Calculated properties

Within r2SCAN+rVV10, MgYCa2Te4 [P2/m] (remark: metallic, and in good metals electrons carry most of the heat) is found to have a B/G of 1.73, a longitudinal acoustic velocity of 4.18 km/s, a transverse sound velocity of 2.39 km/s, an average sound velocity of 2.66 km/s, a ΘD of 256 K and an amorphous limit of the lattice thermal conductivity of 0.52 W/mK.
ordered Ba0.2Ca0.8Te [C2/m] (T = 600 K) was studied in r2SCAN+rVV10, where its lattice thermal conductivity equals 1.9 W/mK, its isotope-pure lattice thermal conductivity (LTC) equals 1.9 W/mK, its κ_lat (grain size 100 nm) equals 1.4 W/mK, its phonon thermal diffusivity equals 1.6 mm²/s, its ρc_v equals 1.20 MJ/(m³ K) and its heat-capacity-weighted anharmonic linewidth (% of frequency) equals 4.2.
Within r2SCAN, La3Pt2Zn2Ge4 [Immm] is found to have a plasma energy ħω_p of 2.86 eV, an rms band velocity at the Fermi level of 4.20 ×10⁵ m/s, a ρ0λ product of 28.3 ×10⁻¹⁶ Ω m², a smallest intraband plasma frequency of 2.19 eV, an ωp,max of 3.21 eV and a ρ0λ along the best axis of 19.4 ×10⁻¹⁶ Ω m².
Mn2S3 [P-31c] was studied in r2SCAN, where its mean atoms-in-molecules (AIM) charge on Mn equals 1.32 e and its mean atoms-in-molecules (AIM) charge on S equals -0.88 e.
W2YGdSi2C [Cm] was studied in r2SCAN, where its D(EF) equals 0.25 per eV per atom.
Within r2SCAN, GaZrHf [Fmmm] is found to have an imaginary part of the interband dielectric function at 3 eV of 13 and an imaginary part of the interband dielectric function at 5 eV of 7.8.
Within HSEsol, HgS [P4_2/mnm] is found to have a calculated minimum direct band gap of 0.408 eV. As measured, HgS (P3221) has a band gap of 2.0 eV.
Within r2SCAN+rVV10, Cu2CdSnS4 (001) (I-42m) with a Cu3NbSe4 (100) (P-43m) overlayer is found to have a shortest interatomic distance across the interface of 2.28 angstrom.
BeB2N2 [P3m1] was studied in HSE06, where its calculated energy gap equals 2.08 eV.
SnCu4Ag [F-43m] was studied in LDA, where its softest optical mode frequency at q = 0 (negative if unstable) equals 79.34 1/cm.
ordered Mg0.5Cd0.5O [Pna2_1] (temperature: 300) was studied in Boltzmann equation in r2SCAN, where its r2SCAN BTE lattice thermal conductivity at 300 K, averaged over x, y and z equals 10.97 W/mK, its worst-direction phonon thermal conductivity kph at 300 K (Boltzmann transport, r2SCAN) equals 10.24 W/mK, its κph anisotropy ratio (max/min, 300 K, r2SCAN-BTE) equals 1.21, its average frequency-normalised phonon linewidth at 300 K (Boltzmann transport, r2SCAN) equals 1.01 % and its wave-like tunneling fraction of the lattice thermal conductivity at 300 K from the Boltzmann transport equation with r2SCAN equals 1.56 %.
GaLa2SbO7 [Imma] was studied in r2SCAN, where its mean vibrational wavenumber of the La sublattice equals 140 1/cm, its mean vibrational wavenumber of the Ga sublattice equals 194 1/cm, its mean vibrational wavenumber of the Sb sublattice equals 239 1/cm and its mean vibrational wavenumber of the O sublattice equals 414 1/cm.
Sr3Pd7Sn2 [R-3m] was studied in r2SCAN, where its incompressibility equals 87 GPa.
VMo2WSe8 [P3m1] was studied in r2SCAN+rVV10, where its lattice parameter along the a axis equals 3.310 angstrom and its lattice constant c equals 26.08 angstrom.
Within r2SCAN, Pt4PdSr2Si3 [P-4m2] is found to have an imaginary part of the interband dielectric function at 3 eV of 7.4 and an imaginary part of the interband dielectric function at 5 eV of 5.7.
GaCaTlO4 [Cmcm] was studied in r2SCAN, where its distance to the convex hull equals 42 meV per atom, its crystal binding energy relative to isolated atoms equals 4.56 eV per atom, its ρ equals 6.35 g cm⁻³ and its spin-orbit-corrected formation energy per atom equals -1.930 eV per atom.
Within r2SCAN, IrFe [C2/m] is found to have a calculated energy gap of 0.00 eV.
Within r2SCAN+rVV10, TbNiSb (110) (F-43m) with a SnF3 (110) (Fm-3m) overlayer, coincidence cell 2 is found to have a work of separation of 2.02 J/m^2, a shortest interatomic distance across the interface of 2.15 angstrom and a potential step due to the interface dipole of 1.65 eV.
Zn2Pd2ZrSc [P-3m1] was studied in r2SCAN, where its real part of the dielectric function at 633 nm equals -3.6 and its dielectric loss factor ε″ at 633 nm wavelength equals 16.
Pd5CoFe6 [Immm] was studied in PBEsol, where its lattice parameter along the a axis equals 3.754 angstrom, its length of lattice vector b equals 7.303 angstrom, its lattice constant c equals 11.22 angstrom, its ρ equals 9.996 g cm⁻³, its average nearest-neighbor distance ⟨dNN⟩ equals 2.569 angstrom and its shortest interatomic distance equals 2.545 angstrom.
Within r2SCAN+rVV10 shifted to the HSE06 gap, Pu2ScTl3Se6 [C2/m] is found to have a zero-frequency electronic refractive index of 2.75, a high-frequency dielectric constant of 7.56, an index of refraction at 589 nm of 3.10, a long-wavelength birefringence of 0.045, an optical birefringence at 589 nm of 0.267 and a threshold energy for direct absorption of 1 per micrometer of 1.96 eV.
Within r2SCAN+rVV10, CsNdHgSe3 [Cmcm] is found to have an electron effective mass mn* (density of states) of 0.28 m_e, a conduction-band effective DOS at 300 K of 3.8e+18 cm⁻³, a CB1–CB2 separation of 0.77 eV, a hole effective mass mp* of 0.76 m_e, a hole DOS effective mass of 1.1 m_e and an effective density of states at the valence band edge at 300 K of 2.8e+19 cm⁻³.
Co4Tm5Ge10 [P4/mbm] was studied in r2SCAN, where its heat of formation equals -0.63 eV per atom.
Within r2SCAN, AlMn2V3 [P4mm] is found to have an electric field gradient (EFG) Vzz at aluminum nuclei of -0.49 ×10²¹ V/m², an Al quadrupolar asymmetry parameter ηQ of 0.00, an abs(CQ) for Al of 1.75 MHz and a highest ν_NQR(Al) of 0.524 MHz.